Simulation summary

DFT-r2SCAN predicts that hexagonal Zr3RhIrIn3 (P-6) has a plasma energy of 3.4 eV, a root mean square Fermi speed of 0.52 ×10⁶ m/s, a coupling weighted logarithmic mean phonon energy of 14 meV, a coupling weighted root mean square phonon energy of 16 meV, a lambda times mean square phonon energy of 68 meV² and a phonon energy below which half of lambda lies of 14 meV.
DFT-r2SCAN gives Y2AgAuO4 (P-6m2) (remark: signs depend on the cell's orientation) a Pockels coefficient (r22) of -0.19 pm/V.
r2SCAN+D3(BJ)-ATM predicts that β-MoB (Cmcm) (-1.6% uniaxial strain along [010]) has a volume of 10 Å³/atom. Measurements on unstrained MoB (I41/amd) find a volume of 10.23 Å³/atom (diffraction).
r2SCAN+rVV10 gives orthorhombic Ra2OCl2 (Ibam) an energy above hull of 0.0 meV/atom, a cohesive energy of 4.63 eV/atom, a density of 5.81 g/cm³ and a formation energy with spin-orbit coupling of -2.862 eV/atom.
DFT-r2SCAN predicts that Sr3Zn7Al2 (R-3m) has an interband ε2 (3 eV) of 9.8 and an interband ε2 (5 eV) of 4.1.
DFT-r2SCAN predicts that orthorhombic Ca8Zn2In (Imm2) has a mean Bader charge (Ca) of 1.16 e, a mean Bader charge (Zn) of -3.04 e and a mean Bader charge (In) of -3.17 e.
DFT-r2SCAN predicts that hexagonal CsNiH3 (P6_3/mmc) has a magnetic moment of 0.0 μB/atom.
DFT-r2SCAN predicts that monoclinic In4As2NP (Cm) has a lowest optical phonon at the zone centre (negative if imaginary) of 37.09 cm⁻¹.